Task: estimate the r2SCAN+rVV10 result for GeB2Se5 in #59.
Answer: crystal density 4.55 g/cm³, formation energy with respect to competing phases 42 meV atom⁻¹ and cohesive energy of the solid 3.97 eV/atom

Q: What does r2SCAN+U give for MgMnVF6 in #102?
A: The average net Bader charge per Mg atom is 1.80 e, the average net Bader charge per Mn atom is 1.66 e, the average net Bader charge per V atom is 1.63 e and the average net Bader charge per F atom is -0.85 e.

Task: estimate the the RPA on the volume (on r2SCAN's orbitals) result for La2SnTe in #141.
Answer: V0 (RPA) 34.04 Å^3/atom

Task: estimate the HSE06+D3 result for BTe3O3F15 in #176 (-1.5% biaxial strain in the (0001) plane).
Answer: volume 14.5 Å^3/atom
Measurements on unstrained BTe3O3F15 (P63/m) find a volume of 15.40 Å³/atom (diffraction).

Task: estimate the r2SCAN+U result for ZnFeO3 in #2.
Answer: stiffness matrix element C45 -3.5 GPa, stiffness matrix element C46 0.4 GPa and stiffness matrix element C56 15.8 GPa

Q: What does HSEsol give for Cd2ZnGaSi2As5S in P1?
A: The theoretical bandgap energy is 1.95 eV.

Task: estimate the MACE-MPA-0 (machine-learned potential) result for MgSb4O8 in P-1.
Answer: softest optical mode frequency at q = 0 (negative if unstable) -157.6 cm^-1

Task: estimate the r²SCAN result for eta-carbide-type Ti4Ir2O.
Answer: average QTAIM atomic volume of Ti 9.7 Å^3, average QTAIM atomic volume of Ir 24.3 Å^3 and average QTAIM atomic volume of O 10.3 Å^3

Task: estimate the r2SCAN+rVV10 result for Ti3Fe2Zn in #123 (at 5 GPa).
Answer: volume 13.0 Å^3/atom

Task: estimate the r2SCAN shifted to the HSE06 gap result for Ca2LuRuO6 in #12.
Answer: theoretical excess of the optical onset over the energy gap 0.44 eV, E_onset (direct absorption, α = 10/μm) 3.10 eV, direct-transition absorption coefficient α(589 nm) 0.00 per μm and theoretical maximum power conversion efficiency of a 0.5 μm thick solar cell from direct absorption 6.7 %

Q: What does r²SCAN give for fluorite-type CoSi2 in #225?
A: The work of adhesion Wad on Al(111) (r2SCAN) is 1.88 J m⁻², the interfacial energy with Al(111) (r2SCAN) is 0.74 J m⁻² and the Wad/W_coh with Al(111) (r2SCAN) is 1.00.

Task: estimate the r²SCAN result for Rh9Ir2Cu in #123.
Answer: NN Rh–Ir separation 2.65 Å, NN Rh–Cu separation 2.67 Å and nearest-neighbour Rh–Rh distance 2.67 Å

Q: What does r²SCAN give for Zr4N in #221?
A: The EFG Vzz (N) is 0.00 ×10²¹ V/m².

Q: What does r2SCAN+U give for GaMoO3 in #15?
A: The crystal density is 5.46 g/cm³ and the formation energy with respect to competing phases is 92 meV atom⁻¹.

Q: What does r²SCAN give for Mg2Ag9Zn in #123?
A: The Ag 4d partial density of states at the Fermi level per eV per Ag atom is 0.041 and the Zn 3d partial density of states at the Fermi level per eV per Zn atom is 0.004.

Q: What does r2SCAN+rVV10 give for chalcopyrite LiGaTe2 (at 300 K)?
A: The wavenumber below which modes carry 50% of the heat in a polycrystal with 100 nm grains is 39 cm^-1 and the wavenumber below which modes carry 90% of the heat in a polycrystal with 100 nm grains is 82 cm^-1.